## Zr3Ti3GaBi2 (P-62m), +2.4% biaxial strain in the (0001) plane
DFT (LDA) results
calculated energy gap: 0.00 eV

## rhombohedral CaLa₂Y (R-3m)
DFT (r2SCAN) results
calculated energy gap: 0.00 eV

## cubic Cl₆PtTl₂ (Fm-3m)
hybrid DFT (HSE06) results
calculated energy gap: 2.58 eV

## monoclinic BiK₅O₅ (C2)
hybrid DFT (HSE06) results
calculated energy gap: 2.48 eV

## CdI2-type HfS₂
HSE06+D3(BJ) results
calculated energy gap: 1.85 eV
measured: band gap 2.01 eV (CdI2-type layered hexagonal, single crystal, 300 K, optical absorption)

## cubic Ca₆HgO₈ (Fm-3m)
hybrid DFT (HSE06) results
calculated energy gap: 1.74 eV

## cubic Mo₅Ta₃ (Im-3m)
hybrid DFT (HSE06) results
calculated energy gap: 0.00 eV

## tetragonal CoHf₅Os₄ (P4/mmm), -3% biaxial strain parallel to (001)
HSEsol results
calculated energy gap: 0.00 eV

## tetragonal CdPt₂Sc (I-4m2), at the lattice parameters of ScPt₂In
HISS results
calculated energy gap: 0.00 eV

## tetragonal Cu₂HfS₄Zn (I-42m)
hybrid DFT (HSE06) results
calculated energy gap: 2.40 eV

## monoclinic BiHoRb₂S₄ (P2/m)
hybrid DFT (HSE06) results
remark: 4f levels left out
calculated energy gap: 2.75 eV

## orthorhombic RhW (Pmma), -1.2% biaxial strain parallel to (010)
DFT (PBEsol) results
calculated energy gap: 0.00 eV
measured: unstrained RhW (phase not stated): band gap 0 eV (a metal, no gap)

## rhombohedral AuBa₂Ir (R3m), +2.4% biaxial strain parallel to (0001)
M06-SX results
calculated energy gap: 0.00 eV

## rhombohedral BrNTi (R-3m), +0.75% biaxial strain parallel to (0001)
PBEsol+DMFT results
calculated energy gap: 1.24 eV

## trigonal Ir₂Ni (P-3m1)
r2SCAN+rVV10 results
calculated energy gap: 0.00 eV

## WC (R3m)
DFT (r2SCAN) results
calculated energy gap: 0.00 eV
measured: WC (P-6m2): band gap 0 eV (a metal, no gap)